ThRhP [F-43m] by PBEsol → theoretical lowest direct band-gap energy E_dir 1.123 eV
hexagonal InGaO3 [P6_3/mmc] by CAM-B3LYP → theoretical lowest direct band-gap energy E_dir 6.636 eV [measured: InGaO3 (β-Ga2O3 type, C2/m): band gap = 3.3 eV (approximate)]
Li4HCl2Br [P2/m] by HSE06 → theoretical lowest direct band-gap energy E_dir 5.096 eV
CH8N4O4Te [P-1] by HSEsol → theoretical lowest direct band-gap energy E_dir 4.421 eV, harmonic average of the effective mass of holes over crystal directions 2.484 m₀
famatinite-type In0.75Ga0.25As [I-42m] by HSE06 → theoretical lowest direct band-gap energy E_dir 0.517 eV [measured: In0.75Ga0.25As (alloy, F-43m): band gap = 0.57 eV (12 K, band-to-band photoluminescence peak)]
C14H8Se2 [P2_1/c], at p = 3 GPa by HSE06+D3 → theoretical lowest direct band-gap energy E_dir 3.015 eV
CsScMgF6 [P312] by HSE06 → theoretical lowest direct band-gap energy E_dir 8.950 eV
CsAgPtF6 [P312] by HSE06 → theoretical lowest direct band-gap energy E_dir 4.261 eV
AgBS2 [C2/c], biaxial ε∥ = -1%, (001) plane by MS1 → theoretical lowest direct band-gap energy E_dir 2.301 eV
MgGeN2 [R3m], +1% uniaxial strain along [0001] by WC → theoretical lowest direct band-gap energy E_dir 0.226 eV [measured: MgGeN2 (Pna21): band gap = 4.28 eV (film, optical transmittance)]
BaYSe2Cl [P4/mmm] by CAM-B3LYP → theoretical lowest direct band-gap energy E_dir 5.514 eV
RbBa2TaO5 [Immm] by evGW0@r2SCAN → theoretical lowest direct band-gap energy E_dir 4.843 eV
C14N2H6SeS [P1], at 4.5 GPa by ωB97X → theoretical lowest direct band-gap energy E_dir 6.627 eV
(010)-oriented LuHOSe surface [P2_1/m], 3.9-Å-thick slab by HSE06 → theoretical lowest direct band-gap energy E_dir 3.962 eV
Sc3AlGeO8 [Cm] by PBEsol → theoretical lowest direct band-gap energy E_dir 3.503 eV
(10-10)-oriented AgAlO2 surface [P6_3/mmc], 12.5-Å-thick slab by SG4 → theoretical lowest direct band-gap energy E_dir 1.932 eV
CsKZrF6 [P312], -1.5% biaxial strain in the (10-10) plane by HSE06 → theoretical lowest direct band-gap energy E_dir 8.897 eV
Cd3PbSe2Te2 [Fmm2] by HSE06 → theoretical lowest direct band-gap energy E_dir 2.185 eV, harmonic average of the effective mass of holes over crystal directions 0.744 m₀
Hf4ZrS9Se [P3m1] by HSE03 → theoretical lowest direct band-gap energy E_dir 1.671 eV
zinc-blende MgSe [F-43m] by SOGGA11-X → theoretical lowest direct band-gap energy E_dir 5.577 eV [measured: band gap = 4.0 eV (zincblende)]
MgV2O6 [C2/m], biaxial ε∥ = +1.6%, (001) plane by PBEsol (remark: doubtful: this method may have relaxed the cell to another structure than the given one) → theoretical lowest direct band-gap energy E_dir 2.673 eV
ordered Cd0.75Hg0.25S [Amm2] by mTASK → theoretical lowest direct band-gap energy E_dir 1.971 eV
ordered Cd0.5Zn0.5S0.75Te0.25 [P3m1], same cell size and shape as Mg2Zn2S3Te by r2SCAN (remark: doubtful: the gap is so narrow that the bands may be crossed or inverted) → theoretical lowest direct band-gap energy E_dir 0.080 eV
ordered In0.5Ga0.5BN2 [P1] by HSE06 → theoretical lowest direct band-gap energy E_dir 3.182 eV
La2YBiO4Te2 [Amm2] by PBEsol → theoretical lowest direct band-gap energy E_dir 1.349 eV
Ag2Al2Se3Te [C2], -3% biaxial strain in the (001) plane by MN15 → theoretical lowest direct band-gap energy E_dir 3.605 eV
NaBa2O6At [Fm-3m], -3.6% uniaxial strain along [001], other dimensions held by HSE06 → theoretical lowest direct band-gap energy E_dir 2.988 eV, strain energy per atom 10.98 meV atom⁻¹, uniaxial normal stress (compression negative) -6.484 GPa
CsNaHgTe2 [I-4m2] by HISS+SOC → theoretical lowest direct band-gap energy E_dir 1.127 eV
MgGeP2 [I-42d], biaxial ε∥ = +2%, (001) plane by SCAN → theoretical lowest direct band-gap energy E_dir 1.525 eV [measured: unstrained MgGeP2 (sphalerite, F-43m): band gap = 2.0 eV]
Ag2CdSe4 [I4_1/a], at p = 8 GPa by r2SCAN → theoretical lowest direct band-gap energy E_dir 0.734 eV
Pb2ZrTiO6 [Pmm2], -0.75% biaxial strain in the (001) plane by PBE0 → theoretical lowest direct band-gap energy E_dir 4.344 eV
Na2CdCl2Br2 [I4/mmm] by HSE06 → theoretical lowest direct band-gap energy E_dir 3.957 eV, harmonic average of the effective mass of holes over crystal directions 1.534 m₀